Formula, Space group, Case, expt., Theory, Remark, Result
CaSnO3/KTaO3 on PrScO3(001), -, -, -, a dielectric-dependent hybrid+SOC, -, band offset VBM(CaSnO3) − VBM(KTaO3) -0.650 eV; calculated E_g(CaSnO3) 4.61 eV; calculated E_g(KTaO3) 3.68 eV
Na2NdBiS4, P2/m, -, -, DFT-r2SCAN, -, conduction-band effective mass 0.41 m0
Mn5Si3, P63/mcm, biaxially strained by +0.5% in the (0001) plane, -, DFT-r2SCAN, "doubtful: the average over energy may be far from the value at the Fermi level itself, and can even change the other way", D(E) averaged from about 0.4 eV below to about 0.4 eV above E_F 0.940 states/eV per atom
K3AsF6, P21/c, -, -, DFT-r2SCAN, -, electron DOS mass m_de 3.3 m0; effective density of states for electrons at T = 300 K 1.5e+20 cm⁻³; gap to the next-higher conduction band 0.00 eV; m_h 8.6 m0; valence band DOS mass 12 m0; N_V (300 K) 1.1e+21 cm⁻³
AlIrCl6, C2, -, -, r2SCAN+SOC, -, SOC-induced valence-band spin splitting 8 meV; valence-band spin-splitting strength α_v 0.09 eV Å; spin splitting Δ_CB 11 meV
ZrTi2N(100) slab, Cmmm, -, -, DFT-r2SCAN, -, surface energy σ 1.97 J/m^2
Co2NiAl(100) slab, I-4m2, d_slab = 3.6 Å, -, DFT-HSE06, -, magnetic moment 1.16 Bohr magnetons per atom
Mg5CdS6, Cm, -, -, rVV10, doubtful: it includes the strain energy of another functional's geometry, excess enthalpy over a mechanical mixture of F-43m CdS and F-43m MgS 0.197 meV/atom
KCu4AsS4, P21, -, -, revPBE, it relaxed far from the starting structure, heat of formation -0.34 eV per atom
Zr5Mo, C2/m, biaxially strained by +1.2% in the (001) plane, -, r2SCAN+D3(BJ)-ATM, -, volume 21.8 Å^3/atom
MnB2, P6/mmm, [0001] axis strained uniaxially by -1.2%, "unstrained MnB2 (P6/mmm): ordered moment 2.6 μB (powder, for Mn, neutron diffraction)", DFT-HSE06, -, D(E) averaged from about 0.4 eV below to about 0.4 eV above E_F 0.066 states/eV per atom; largest on-site spin moment 3.226 μB
LiBiO2, C2/c, -, -, r2SCANh, -, heat of formation -1.52 eV per atom
half-Heusler MnIrSb, -, -, -, DFT-r2SCAN, -, CIELAB lightness L* 69; CIE a* 4; yellowness (b*) -8; C* 9
TaPt2(001) slab, Immm, d_slab = 12.7 Å, -, BLYP, doubtful: it includes the strain energy of another functional's geometry, surface energy σ 1.38 J/m^2
Rb2HgFeBr6, C2/m, -, -, r2SCAN+U+rVV10 shifted to the HSE06 gap, -, "calculated blueshift of the absorption onset from the bandgap 0.79 eV; photon energy at which the direct absorption coefficient reaches 10 μm⁻¹ 2.95 eV; α_direct at λ = 589 nm 0.18 per μm; ideal solar cell efficiency η (thickness L = 0.5 μm, direct absorption) 10.6 %"
tetragonal ZrO2, -, 300 K, -, DFT-r2SCAN, -, phonon frequency below which 50% of the heat is carried 143 cm⁻¹; phonon frequency below which 90% of the heat is carried 416 cm⁻¹
ML WSSe (Se side down) on a Ti2CCl2 electrode, -, -, -, r2SCAN+rVV10, -, unrelaxed interfacial cleavage energy 0.305 J/m^2; interlayer distance 3.29 Å; WF of the contact 4.62 eV; ΔE_vac on adding the sheet 0.826 eV
Cr(O2)F4, P-1, -, -, r2SCAN+rVV10, -, effective mass of electrons at an angle of 20° to the normal of the ab plane 4.1 m0; electron effective mass at 19° from [110] 29 m0
KAgHg2Cl8, P-1, -, -, r2SCAN+rVV10, -, zz component of the K electric-field-gradient tensor in its principal axis system -2.64 ×10²¹ V/m²; η_Q(K) 0.16; K NQCC (absolute value) 3.84 MHz; highest-frequency K NQR line 1.93 MHz
Rb2Li2RhO4, C2/m, -, -, DFT-HSE06, -, size of the largest magnetic moment inside any rhodium atomic sphere 0.60 μB
potassium sulfate (001) on a K2HgO2(101) substrate, -, -, -, r2SCAN+rVV10 with HSE06 band edges, -, band offset VBM(K2SO4) − VBM(K2HgO2) -2.12 eV; band offset CBM(K2SO4) − CBM(K2HgO2) 2.17 eV
body-centered cubic Sn, -, -, -, DFT-r2SCAN, -, reflectance dip wavelength 680 nm; reflectivity at the dip 85 %
ordered CaHf0.5Ti0.5N2, P2/m, -, -, DFT-r2SCAN, -, number of 5d electrons per hafnium atom in filled states 2.0; occupied Hf 5d band center relative to the valence band maximum -3.20 eV; number of 3d electrons per titanium atom in filled states 2.2; occupied Ti 3d band center relative to the valence band maximum -2.91 eV; number of 2p electrons per nitrogen atom in filled states 4.4; occupied N 2p band center relative to the valence band maximum -2.51 eV
CsMg4PAs2, P4/mmm, biaxially strained by +2% in the (100) plane, -, r2SCAN+SOC, -, volume 27.3 Å^3/atom
ZrAu2Zn, Pmmn, -, -, DFT-r2SCAN, -, Fermi-level DOS including spin-orbit effects 0.40 per eV per atom
V2O3, P-1, -, -, r2SCAN+U shifted to the HSE06 gap, -, long-wavelength limit of the optical refractive index n_∞ 2.36; ε_∞ 5.56; n at 589 nm 2.54; static electronic birefringence 0.159; birefringence value (Δn) at λ = 589 nm 0.241; photon energy at which the direct absorption coefficient reaches 1 μm⁻¹ 2.69 eV
GaClF2, P4212, -, -, HSE06+D3, -, volume 17.6 Å^3/atom
SrFe2P4, I4/mmm, -, -, DFT-r2SCAN, -, minimum Fe–P interatomic distance 2.15 Å; minimum Sr–P interatomic distance 3.12 Å
Rb2ZnPd2O6, C2/m, -, -, r2SCAN shifted to the HSE06 gap, -, refractive index at 589 nm normal to the ab plane 2.15; a-axis refractive index at 589 nm 2.57; refractive index n_b at 589 nm 2.57
LiNiPtO4, Imma, -, -, r2SCAN+U, -, zz component of the Li electric-field-gradient tensor in its principal axis system -0.054 ×10²¹ V/m²; η_Q(Li) 0.77; Li NQCC (absolute value) 0.052 MHz; highest-frequency Li NQR line 0.029 MHz; zz component of the Ni electric-field-gradient tensor in its principal axis system -4.96 ×10²¹ V/m²; η_Q(Ni) 0.33
ZrSi2-type HfGe2, -, biaxially strained by -1.5% in the (010) plane, -, MACE-MPA-0 (machine-learned potential), -, energy relative to the unstrained structure 6.747 meV/atom; average in-plane stress (σ_xx + σ_yy)/2 (tensile > 0) -4.148 GPa
FeScF6, Fm-3m, -, -, r2SCAN+U, -, energy above the convex hull 12 meV/atom; ρ_calc 2.90 g/cm³